crystal & symmetry & case & theory & remark & calculated bandgap energy [eV] & measured \\
\hline
Na2TlSbBr6 & R3 & - & HSE06 & - & 3.23 & - \\
rhombohedral Al$_2$In$_2$P$_3$As & R3m & - & DD-r2SCANH & - & 1.69 & - \\
monoclinic NbCoCa$_2$O$_6$ & P2$_1$/c & - & HSE06 & - & 3.57 & - \\
libethenite-type Zn$_2$PO$_5$H & - & - & HSE06 & - & 5.16 & - \\
trigonal Pt$_3$V$_2$S$_4$Se$_6$ & P3m1 & -1.5% biaxial strain in the (0001) plane & HSE06+D3(BJ) & - & 0.00 & - \\
RbUOCl4 & C2/m & - & HSE06 & - & 3.80 & - \\
rhombohedral LaK$_2$RbBr$_6$ & R3 & +0.5% biaxial strain in the (0001) plane & PBEsol & - & 4.17 & - \\
rhombohedral OsRbCl$_6$ & R-3m & - & HSE06 & - & 2.19 & - \\
hexagonal GaO$_2$H & P6$_3$mc & - & HSE06 & - & 5.41 & GaO2H (Pnma): band gap = 4.9 eV (nanostructure, UV-vis absorption) \\
cubic Be$_{24}$Zn$_7$GeTe$_{32}$ & P-43m & - & r2SCANh & - & 1.68 & - \\
monoclinic FeTeSe & P2/m & - & HSEsol & - & 0.36 & - \\
cubic CdSe & F-43m & +1.5% uniaxial strain along [111] & rMGGAC & - & 1.78 & unstrained CdSe (zincblende, F-43m): band gap = 1.68 eV (300 K, direct) \\
Sr2ScO3F & P4/nmm & (100) surface, 4.0 Å film & SOGGA & - & 3.29 & bulk Sr2ScO3F (K2MgF4-type layered perovskite, I4/mmm): band gap = 5.38 eV (powder, diffuse reflectance spectroscopy) \\
orthorhombic Ni$_4$Zr$_2$HfGe$_4$ & Immm & - & BEEF-vdW & - & 0.00 & - \\
triclinic C$_{26}$H$_{20}$N$_2$O$_8$ & P-1 & - & HSE06 & - & 3.69 & - \\
Mg4ZnHgAs4 & P3m1 & 2 + 2 superlattice & HSE06 & - & 0.56 & - \\
triclinic C$_6$H$_6$N$_2$O$_2$Te & P-1 & - & r2SCAN+rVV10 & - & 2.30 & - \\
zircon-type ScVO4 & I41/amd & - & HSE06 & - & 4.10 & optical gap = 3.49 eV (77 K, lowest band of the luminescence excitation spectrum) \\
monoclinic PbBa$_4$SeBr$_2$ & P2/m & - & r2SCAN+rVV10 & - & 0.00 & - \\
MgZrF6 & P4/mmm & +0.8% biaxial strain in the (001) plane & PBEsol & - & 0.00 & - \\
LaBi2O4Cl & P4/mmm & - & HSE06 & - & 2.23 & LaBi2O4Cl (P21/c): band gap = 2.79 eV (powder, optical absorption edge) \\
monoclinic Co$_{10}$SiGe & C2/m & - & PBEsol & doubtful: it relaxed to a cell whose proportions differ from the given one's by over 8% & 0.00 & - \\
Ce4PaO10 & I4/m & - & r2SCAN & - & 0.00 & - \\
rhombohedral Zn$_6$BeS$_7$ & R3m & - & r2SCAN & - & 2.93 & - \\
trigonal BiGeTe$_2$ & P-3m1 & - & HSE06 with spin-orbit coupling & - & 0.00 & - \\
RbK3Ag2As2 & Pm & - & HSE06 & - & 1.79 & - \\
monoclinic HfZn$_8$Cu$_{16}$Si$_7$S$_{32}$ & Cm & - & r2SCANh & - & 2.53 & - \\
SrCo2F6 & P-31m & - & r2SCAN+U & - & 3.97 & - \\
monoclinic Ga$_2$NiS$_4$ & C2/m & - & LDA & - & 0.00 & Ga2NiS4 (trigonal layered, P-3m1): optical gap = 1.5 eV (single crystal, reflectance with Kramers-Kronig analysis) \\
MgZn2O3 & P-3m1 & - & r2SCAN & - & 2.58 & MgZn2O3 (alloy, P63mc): band gap = 3.99 eV (film, optical transmission) \\
monoclinic PaCBr & C2/m & - & r2SCAN+rVV10 & - & 0.00 & - \\
tetragonal Nb$_5$Hf$_2$ & I4/mmm & - & MS-B86bl & - & 0.00 & - \\